Computed values

| Crystal | Symmetry | System | Method | Result | experimental value |
|---|---|---|---|---|---|
| NiAs-type SnCu | - | 4 GPa | DFT (PBEsol) | lattice constant a 4.067 angstrom; unit-cell parameter c 4.911 angstrom; density 8.604 g cm⁻³; ⟨d<sub>NN</sub>⟩ 2.553 angstrom; shortest center-to-vertex distance in the Sn coordination polyhedron 2.650 angstrom; distance from Sn to its farthest first-shell neighbor 2.650 angstrom | SnCu (NiAs type, P63/mmc) at ambient pressure: a = 4.198, c = 5.096 Å |
| Zr<sub>2</sub>AlN MAX phase | - | substitutional oxygen impurity at the nitrogen site, with 12.5% oxygen | DFT (PBE) | lattice constant a 3.250 angstrom; unit-cell parameter c 14.40 angstrom; average of the 6 shortest interatomic distances from the doping site 2.302 angstrom; per-atom volume change ΔV/V<sub>0</sub> -0.152 % | - |
| Ag<sub>3</sub>Cd | Pnnm | ε<sub>biax</sub> = -0.5% in the (100) plane | DFT (PBEsol) | lattice constant a 5.007 angstrom; unit-cell edge length b 9.418 angstrom; unit-cell parameter c 2.928 angstrom; density 10.49 g cm⁻³; ⟨d<sub>NN</sub>⟩ 2.883 angstrom; shortest center-to-vertex distance in the Ag coordination polyhedron 2.881 angstrom | - |
| sodium zinc antimonide (NaZnSb) | P4/nmm | - | DFT (PBEsol) | lattice constant a 4.394 angstrom; unit-cell parameter c 7.401 angstrom; density 4.883 g cm⁻³; ⟨d<sub>NN</sub>⟩ 2.903 angstrom; shortest center-to-vertex distance in the Zn coordination polyhedron 2.745 angstrom; distance from Zn to its farthest first-shell neighbor 2.745 angstrom | a = 4.42, c = 7.478 Å (tetragonal PbClF (Cu2Sb) type, single crystal, 173 K, single-crystal X-ray diffraction) |